Simulation summary

## RbMgFe₂Br₈ (#1)
r²SCAN+U+rVV10 results
μ0M: 0.032 T

## Ba₃ZnPtO₆ (#167)
r2SCAN results
electric field gradient (EFG) Vzz at barium nuclei: 11.1 ×10²¹ V/m²
asymmetry parameter η of the Ba EFG tensor: 0.30
absolute value of eQV_zz/h at the barium nucleus: 63.2 MHz
max. NQR freq. (Ba): 32.1 MHz
electric field gradient (EFG) Vzz at zinc nuclei: -4.06 ×10²¹ V/m²
asymmetry parameter η of the Zn EFG tensor: 0.00

## C2H8N8O6Sr (C2/c)
r²SCAN+rVV10 shifted to the HSE06 gap results
index of refraction at 6° to the a-axis for a wavelength of 589 nm: 1.60
nb(589 nm): 1.75
principal refractive index at 589 nm (axis nearly normal to the ab plane): 1.86

## In₆Al₃GaP₁₀ (#6), -4.5% (100) biaxial strain
r2SCAN results
orientationally averaged effective hole mass (harmonic average): 0.271 m0
strain energy per atom: 50.78 meV atom⁻¹
half-trace of the in-plane stress tensor (compression negative): -7.937 GPa

## BaBi2 (Cmcm)
PBEsol results
formation energy: -0.7 eV atom⁻¹

## ZrNb₅C₅ (#12), O in dilute solid solution
r2SCAN results
ΔH_sol(O on C site): -4.62 eV
heat of solution of oxygen on the carbon sublattice at the solubility limit: 0.54 eV
misfit volume of substitutional oxygen on the carbon sublattice: -0.2 Å^3

## Sr₂Zr₃N₅ (#194)
r2SCAN results
net spin moment: 0.0 μB/atom

## Ba₂ZnS₃ (#62)
r²SCAN+rVV10 results
atomic volume: 26 A^3/atom
expt.: volume = 26.74 Å³/atom (diffraction)

## ScTiP (#129)
r2SCAN results
a-axis length: 3.757 angstrom
length of lattice vector c: 7.067 angstrom
density: 4.122 g/cm3
mean nearest-neighbour (NN) spacing: 2.655 angstrom
mean nearest-neighbour (NN) distance of scandium for a coordination number of 5: 2.745 angstrom

## Pmc21 ScAlN2(110) on Im-3m Fe(110)
r²SCAN+rVV10 results
remark: this method missed its lab check
out-of-plane optical permittivity ε∞,⊥ of the film: 5.37

## EuCo₂As₂ (#139)
r2SCAN results
Eu 5d contribution to N(EF) in states per eV per Eu atom: 0.32
Eu 4f contribution to N(EF) in states per eV per Eu atom: 0.59
Co 3d contribution to N(EF) in states per eV per Co atom: 0.56
As 4s contribution to N(EF) in states per eV per As atom: 0.030
As 4p contribution to N(EF) in states per eV per As atom: 0.18

## HfPb₂GeO₈ (#44)
PBEsol results
remark: doubtful: the gap is so narrow that the bands may be inverted
orientationally averaged effective hole mass (harmonic average): 1.655 m0

## crystalline platinum on a-HfO₂, with 4.5 interfacial O atoms per nm²
r2SCAN results
remark: a learned potential made the glass; this method failed its lab check
effective gate work function φm,eff: 6.191 eV

## weberite-type Ca₂Sb₂O₇
r2SCAN results
formation energy: -2.4 eV atom⁻¹

## BaSr₃Sn₂ (#26), conduction electrons
r²SCAN+SOC results
remark: The undoped crystal's own electrons and holes change the coefficient by 10 μV/K or more up to 10¹⁸ per cm³ at 600 K and up to 10¹⁹ at 900 K, and the second set's often at heavier doping and lower temperature too. Those values hang on the gap, and on giving electrons and holes the same relaxation time. r2SCAN usually makes a gap too narrow
S at carrier concentration 1e+18 cm⁻³ and T = 600 K: -354 μV/K
S at carrier concentration 1e+19 cm⁻³ and T = 600 K: -246 μV/K
S at carrier concentration 1e+20 cm⁻³ and T = 600 K: -116 μV/K
S at carrier concentration 1e+21 cm⁻³ and T = 600 K: -66 μV/K

## MgFeSiO4 (Pnma)
r²SCAN+U results
average on-site force constant of Mg: 176 N/m
average on-site force constant of Fe: 153 N/m
average on-site force constant of Si: 734 N/m
average on-site force constant of O: 285 N/m

## K₂Ag₂ThS₄ (#12)
r²SCAN+rVV10 results
hole effective mass along the b axis: 0.44 m0
effective hole mass along a direction 2° from the a axis: 3.4 m0
mh at 2° to the (001) plane normal: 16 m0

## ScAg₂Au (#119)
r2SCAN results
worst-axis ρ0λ: 19.3 ×10⁻¹⁶ Ω m²

## MnAsO2At (P21/m)
r²SCAN shifted to the HSE06 gap results
n at 589 nm along the indicatrix axis 42° from the crystallographic c axis: 2.49
nb(589 nm): 2.58
index of refraction at 28° to the a-axis for a wavelength of 589 nm: 2.60

## Gd₂Mo₂O₇ (#88)
r²SCAN+U results
percent a-axis strain at 1% volumetric strain: 0.33
relative change in cell parameter c (%) for a relative volume change of 1%: 0.34

## SrMgAg₂Al (#119)
r2SCAN results
interband imaginary permittivity ε″ at 0.5 eV: 70
interband imaginary permittivity ε″ at 0.75 eV: 39
interband imaginary permittivity ε″ at 1 eV: 39
interband imaginary permittivity ε″ at 1.25 eV: 31
interband imaginary permittivity ε″ at 1.5 eV: 22
interband imaginary permittivity ε″ at 2 eV: 7.1

## Cs₂BaCu₃F₁₂ (#12)
r2SCAN results
Ba 5d contribution to N(EF) in states per eV per Ba atom: 0.001
Cu 3d contribution to N(EF) in states per eV per Cu atom: 0.77
F 2p contribution to N(EF) in states per eV per F atom: 0.10

## BaAu₂SnSeS₃ (#1), calculated at 300 K
r²SCAN+rVV10 results
κL along a in a single 100 nm grain: 0.71 W/(m·K)
b-axis lattice thermal conductivity of a single 100 nm grain: 0.70 W/(m·K)
κL along c in a single 100 nm grain: 0.68 W/(m·K)

## Al(OH)2Cl·2H2O (C2/c), electrons
r²SCAN+SOC results
S at carrier concentration 1e+18 cm⁻³ and T = 300 K: -401 μV/K
S at carrier concentration 1e+19 cm⁻³ and T = 300 K: -210 μV/K
S at carrier concentration 1e+20 cm⁻³ and T = 300 K: -67 μV/K

## In3UBr2Cl6 (C2/m)
r²SCAN+U shifted to the HSE06 gap results
n∞: 2.12
electronic dielectric constant: 4.50
RI at 589 nm: 2.15
birefringence in the long-wavelength limit: 0.247
refractive-index anisotropy at 589 nm: 0.410
direct absorption onset at α = 1 μm⁻¹: 0.88 eV

## 2H-WSe2 (P63/mmc), O on Se's site next to a vacancy of Se
HSE06 results
ε(0/−1) − Ev: 1.14 eV
Ec − ε(0/−1): 0.31 eV

## Mg2Zr (I4/mmm)
r2SCAN results
logarithmic volume derivative of the magnetic moment: 0.89
bulk modulus (K): 56.9 GPa

## LuTiTaO₆ (#14), temperature: 300
HSE06 results
lattice thermal conductivity (LTC) along the highest-LTC direction, HSE06-BTE, 300 K: 4.01 W/(m·K)
mean phonon thermal conductivity κph at room temperature for isotopically pure material (Boltzmann transport, HSE06): 3.03 W/(m·K)
HSE06-BTE ratio of four-phonon to total scattering for heat-conducting modes at room temperature: 8.1 %
MFP below which phonons contribute 50% of κ_lat at room temperature (HSE06, BTE): 22.1 nm
κph(300 K) along a from HSE06 Boltzmann transport calculations: 4.01 W/(m·K)
phononic thermal conductivity κph parallel to the crystallographic b axis at room temperature from the BTE at the HSE06 level: 2.68 W/(m·K)

## LiNbSO₆ (#146)
GLLB-SC results
calculated band gap: 4.3 eV

## MnN2O2 (P21/m)
r²SCAN+rVV10 results
remark: has imaginary modes; without LO-TO splitting
highest optical phonon frequency at Γ: 2417 cm⁻¹

## C₁₈H₁₄N₄O₆Zn (#2)
r²SCAN+rVV10 results
electron DOS effective mass: 5.6 m0
conduction band effective density of states Nc at room temperature: 3.3e+20 cm⁻³
energy offset of the second conduction band from the first: 0.18 eV
hole effective mass mh*: 14 m0
hole density-of-states effective mass: 17 m0
effective density of states in the valence band at room temperature: 1.7e+21 cm⁻³

## Ag₂Cu₃O₆ (#2), double counting: following, bands: r2scan, kelvin: 600
r²SCAN+DMFT at 600 K, paramagnetic results
PM-state E_gap (DMFT): 0.0 eV
coefficient of the T-linear electronic heat capacity per formula unit in DMFT: 15.0 mJ/(mol K²)
largest PM-state long-lived site magnetic moment along one axis calculated with DMFT: 0.12 μB
maximum DMFT instantaneous local moment √⟨m_z²⟩: 0.85 μB